DFT results

When a (1 0 0)-oriented surface of Co2Ni3Al2 (C2/m, No. 12) (film thickness 11.2 Å) is calculated with PBEsol+DMFT, the electronic heat capacity coefficient is 65.086 mJ/(mol K²).
We ran r2SCAN meta-GGA on HfZr2Sb3 (Cmcm, No. 63) and found that its energy above the convex hull is 0.0 meV atom⁻¹, its atomization energy per atom is 4.99 eV/atom, its electronic DOS g(E_F) is 0.63 per eV per atom, its bare linear specific-heat coefficient γ_b is 8.94 mJ/(mol K²), its calculated density is 8.56 g/cm³ and its ΔE_f with SOC is -0.760 eV/atom.
In the lab, Na2Te (Fm-3m) shows a heat capacity of 77.3 J/(mol K) (C1 type, 298.15 K). We ran r²SCAN+rVV10 on antifluorite sodium telluride (Na2Te) and found that its constant-volume heat capacity (Cv, 50 K) is 31.2 J/(mol K), its constant-volume heat capacity (Cv, 100 K) is 56.7 J/(mol K), its constant-volume heat capacity (Cv, 200 K) is 69.6 J/(mol K), its constant-volume heat capacity (Cv, 298 K) is 72.3 J/(mol K), its constant-volume heat capacity (Cv, 600 K) is 74.1 J/(mol K) and its constant-volume heat capacity (Cv, 1000 K) is 74.7 J/(mol K).
Experiment gives SiO2 (P3121) at ambient pressure a standard entropy of 41.49 J/(mol K) (298.15 K, evaluated compilation). Experiment gives SiO2 (cristobalite) at ambient pressure a heat capacity of 10.56 cal/(mol K) (300 K). We ran r2SCAN meta-GGA on SiO2 (silica) (C222_1, No. 20) (under an applied pressure of 6 GPa) and found that its wavenumber of the lowest-lying optical phonon at the Brillouin zone centre (negative if imaginary) is 56.60 cm-1, its constant-pressure heat capacity at 300 K is 43.32 J/(mol K) and its 298.15 K entropy is 41.25 J/(mol K).
Experimentally, ScAl3 (Pm-3m) has a density of 3.032 g/cm³ (X-ray density). We ran r2SCAN meta-GGA on ScAl3 (scandium trialuminide) (R-3m, No. 166) and found that its energy above the convex hull is 26 meV atom⁻¹, its atomization energy per atom is 4.16 eV/atom, its electronic DOS g(E_F) is 0.29 per eV per atom, its bare linear specific-heat coefficient γ_b is 2.76 mJ/(mol K²) and its calculated density is 3.05 g/cm³.
We ran r2SCAN meta-GGA on Ni4IrZn5 (P4/mmm) and found that its energy above the convex hull is 14 meV atom⁻¹, its atomization energy per atom is 3.55 eV/atom, its electronic DOS g(E_F) is 0.41 per eV per atom, its bare linear specific-heat coefficient γ_b is 9.6 mJ/(mol K²), its calculated density is 10.45 g/cm³ and its ΔE_f with SOC is -0.239 eV/atom.
When Ru2GeAl (P4/mmm, No. 123) is calculated with PBEsol+DMFT, the electronic heat capacity coefficient is 4.804 mJ/(mol K²).
We ran PBEsol+DMFT on Ti3Ni2Zn3 (P-62m) (on the lattice of Ti3Ni2Au3) and found that its electronic heat capacity coefficient is 20.544 mJ/(mol K²).
We ran r2SCAN meta-GGA on PdPtAuSn (F-43m, No. 216) and found that its energy above the convex hull is 98 meV atom⁻¹, its atomization energy per atom is 4.41 eV/atom, its electronic DOS g(E_F) is 0.37 per eV per atom, its bare linear specific-heat coefficient γ_b is 3.48 mJ/(mol K²), its calculated density is 15.11 g/cm³ and its ΔE_f with SOC is -0.275 eV/atom.
We ran r2SCAN meta-GGA on BaAg2AuIn (Imm2, No. 44) and found that its energy above the convex hull is 37 meV atom⁻¹, its atomization energy per atom is 3.12 eV/atom, its electronic DOS g(E_F) is 0.36 per eV per atom, its bare linear specific-heat coefficient γ_b is 4.30 mJ/(mol K²), its calculated density is 8.68 g/cm³ and its ΔE_f with SOC is -0.406 eV/atom.
We ran PBEsol+DMFT on a (11-20)-oriented surface of CoCu (R-3m, No. 166) (film thickness 3.7 Å) and found that its electronic heat capacity coefficient is 68.32 mJ/(mol K²).
We ran r2SCAN meta-GGA on TiCu3Zn4 (P4/mmm, No. 123) and found that its energy above the convex hull is 57 meV atom⁻¹, its atomization energy per atom is 2.89 eV/atom, its electronic DOS g(E_F) is 0.35 per eV per atom, its bare linear specific-heat coefficient γ_b is 6.56 mJ/(mol K²) and its calculated density is 7.83 g/cm³.